DFT results

| Formula | Symmetry | System | Method | Remark | Result | lab value |
|---|---|---|---|---|---|---|
| RbLaS2 | R-3m | at 300 K | r2SCAN+rVV10 | - | lattice thermal conductivity 3.5 W/(m K); isotopically pure lattice thermal conductivity 3.5 W/(m K); lattice thermal conductivity in 100 nm grains 2.6 W/(m K); lattice thermal diffusivity 2.7 mm²/s; isochoric heat capacity 1.30 MJ/(m³ K); heat capacity weighted anharmonic linewidth percent of frequency 2.1 | - |
| Si2Se3 | P-31m | on the lattice of Si2Te3 | LDA (VWN) | - | density of states within about 0.2 eV of the Fermi level 0.564 states/eV per atom | - |
| Tl2Au2P2Se6 | C2/m | - | HSE06 + spin-orbit coupling | - | undoped Seebeck coefficient (best conducting, 900 K) -488 μV/K; undoped Seebeck coefficient (second, 900 K) -482 μV/K; undoped Seebeck coefficient (third, 900 K) -518 μV/K | - |
| Gd2MnSbO7 | Imma | - | r2SCAN+U | - | electron density of states mass 0.65 m_e; effective density of conduction states at 300 K 1.3e+19 per cm³; distance to the next conduction band of its spin 1.56 eV; distance to the conduction bottom of the other spin 1.97 eV; hole mass 2.1 m_e; hole density of states mass 2.8 m_e | - |
| NbRu5 | P-62m | - | PBEsol | - | lowest optical phonon at the zone centre (negative if imaginary) 164.7 cm⁻¹ | - |
| LaUS3 | Pnma | - | r2SCAN | - | electrons per atom (filled shells, La 5d) 1.8; electrons per atom (filled shells, La 4f) 0.2; band centre from the Fermi level (filled shells, La 4f) -3.18 eV; electrons per atom (filled shells, U 6d) 2.1; electrons per atom (filled shells, U 5f) 3.1; band centre from the Fermi level (filled shells, U 5f) -0.81 eV | - |
| Hf(CN2)2 | Pbcn | - | r2SCAN | - | rms displacement along one axis at 298 K (Hf) 0.081 Å; rms displacement along one axis at 298 K (C) 0.106 Å; rms displacement along one axis at 298 K (N) 0.122 Å | - |
| c-BN(110) grown on hexagonal GaS(0001) | - | - | r2SCAN+rVV10 | - | work of separation 0.278 J/m²; shortest distance across 3.22 Å; interface dipole -0.0238 eV | - |
| Mg2PBr | R-3m | - | r2SCAN | - | formation energy -1.08 eV per atom | - |
| CuAlSeS | I2_12_12_1 | p-type carriers | r2SCAN + spin-orbit coupling | - | highest power factor over relaxation time (300 K) 18 ×10¹⁰ W/(m K² s); highest power factor over relaxation time (600 K) 42 ×10¹⁰ W/(m K² s); highest power factor over relaxation time (900 K) 52 ×10¹⁰ W/(m K² s) | - |
| H48B22N22C8 glass (ρ = 2.335 g/cm³) | - | - | r2SCAN+rVV10 | a learned potential made the glass | Young's modulus 260 GPa; mean coordination 3.79; mean bond length 1.524 Å; formation energy -0.289 eV/atom; pressure 30 GPa | - |
| P42/mnm MnF2(100) on R-3m AgScO2(01-12) | - | - | r2SCAN+rVV10 with HSE06 band edges | - | valence offset (film less substrate) -0.60 eV; conduction offset (film less substrate) 0.69 eV | - |
| La2NiIrZn4(100) surface | Amm2 | terminated by half a plane of Zn over LaNi and, on the other side, terminated by half a plane of Zn over Zn and LaIr | r2SCAN | - | mean surface energy 1.24 J/m²; mean tensile surface stress averaged over directions 0.7 N/m | - |
| Ag3Zn2Al | Cmmm | - | r2SCAN | - | unscreened plasma energy of free electrons 7.95 eV; least unscreened plasma energy over polarisations 7.55 eV; lowest plasmon 11.22 eV; plasmonic quality −ε1/ε2 at 633 nm 0.37; sunlight absorbed by an opaque piece 25 %; daylight through a 10 nm film 21 % | - |
| LaMg6Ga2 | P4/mmm | - | r2SCAN | - | colour CIELAB (L*) 88; colour CIELAB (a*) 0.00; colour CIELAB (b*) -2; colour CIELAB (C*) 2 | - |
| C11H15ClN2O2 | P2_1/m | - | r2SCAN+rVV10 | - | mean Bader basin volume (C) 8.9 Å³; mean Bader basin volume (H) 6.1 Å³; mean Bader basin volume (O) 16.2 Å³; mean Bader basin volume (N) 9.6 Å³; mean Bader basin volume (Cl) 28.8 Å³ | - |
| Ti8ON3 | C2/m | - | r2SCAN | - | states at the Fermi level 0.86 per eV per atom | - |
| AuGeSe | Pca2_1 | - | r2SCAN | - | volume 21.1 Å³ per atom | - |
| AgCd2GaSe4 | Pm | - | r2SCAN + spin-orbit coupling | The undoped crystal's own electrons and holes change the coefficient by 10 μV/K or more up to 10²⁰ per cm³ at 300 K, up to 10²⁰ at 600 K and up to 10²⁰ at 900 K, and the second set's often at heavier doping and lower temperature too. Those values, of which some even have their sign reversed, hang on the gap, and on giving electrons and holes the same relaxation time. r2SCAN usually makes a gap too narrow. HSE06 gives these bands a gap of 0.02 eV | undoped Seebeck coefficient with scattering by density of states (300 K) -124 μV/K; undoped Seebeck coefficient with scattering by density of states (600 K) -110 μV/K; undoped Seebeck coefficient with scattering by density of states (900 K) -86 μV/K | - |
| Lu2CoGe2 | C2/m | - | r2SCAN | - | elastic constant (C11) 197 GPa; elastic constant (C12) 57.9 GPa; elastic constant (C13) 49.7 GPa; elastic constant (C22) 196 GPa; elastic constant (C23) 70.9 GPa; elastic constant (C33) 178 GPa | - |
| Ca5Al2Sb6 | Pbam | antimony monovacancy (V_Sb), site 4h at 0.02 0.4 0.5 | r2SCAN+rVV10 with HSE06 band edges | - | transition level above valence band (+1/0) 0.29 eV; transition level below conduction band (+1/0) 0.34 eV; transition level above valence band (0/-1) 0.49 eV; transition level below conduction band (0/-1) 0.14 eV | - |
| Sr2Cu4SnSb3 | P-4m2 | - | r2SCAN | - | states at the Fermi level per eV per atom of its element (Sr 4d) 0.21; states at the Fermi level per eV per atom of its element (Cu 3d) 0.15; states at the Fermi level per eV per atom of its element (Sn 5s) 0.070; states at the Fermi level per eV per atom of its element (Sn 5p) 0.48; states at the Fermi level per eV per atom of its element (Sb 5s) 0.030; states at the Fermi level per eV per atom of its element (Sb 5p) 0.47 | - |
| Ta2O5 | Cmmm | +2% biaxial strain in the (001) plane, other dimensions held | LDA | - | calculated smallest direct gap 2.721 eV | unstrained Ta2O5 (Amm2): band gap = 4.0 eV (powder, diffuse reflectance) |
| Sc4Ni2RhZn | R-3m | - | r2SCAN | - | reflectance (450 nm) 36 %; reflectance (550 nm) 37 %; reflectance (633 nm) 43 %; reflectance (650 nm) 45 % | - |
| Sc4FeRh5 | P4/mmm | - | r2SCAN | - | states at the Fermi level per eV per atom of its element (Sc 3d) 0.21; states at the Fermi level per eV per atom of its element (Fe 3d) 0.63; states at the Fermi level per eV per atom of its element (Rh 4d) 0.23 | - |
| Gd2ZnGa3 | Cm | - | r2SCAN | - | field gradient Vzz (Zn) 3.00 ×10²¹ V/m²; field gradient's asymmetry (Zn) 0.11; quadrupole coupling size (Zn) 8.84 MHz; highest NQR line (Zn) 2.64 MHz | - |
| LaAg2Al2 | I4/mmm | at 6 GPa | r2SCAN | - | calculated band gap 0.00 eV | - |
| ordered Ga0.4Al0.6N | R3m | - | r2SCAN | - | lattice constant a 3.128 Å; lattice constant c 38.31 Å; density 4.458 g/cm³; mean distance to the nearest neighbour 1.899 Å; shortest distance from Al to its first shell of neighbours 1.882 Å; longest distance from Al to its first shell of neighbours 1.907 Å | - |
| C16H8Cl2N6NiO4 | P-1 | - | r2SCAN+rVV10 | - | energy above hull 230 meV/atom; cohesive energy 5.39 eV/atom; density 2.13 g/cm³ | - |
| LiMoOCl2F3(012) surface | P-1 | - | r2SCAN+rVV10 | - | surface energy 0.26 J/m² | - |
| AgBS2 | C2/m | - | r2SCAN | - | density 4.213 g/cm³; mean distance to the nearest neighbour 2.015 Å; lattice constant a 10.37 Å; lattice constant b 7.481 Å; lattice constant c 3.858 Å; β of the conventional cell 105.6 ° | - |
| Pt4AlSi3 | Pm | - | r2SCAN | - | states at Fermi level with spin-orbit coupling 0.20 per eV per atom; cohesive energy with spin-orbit coupling 5.55 eV/atom | - |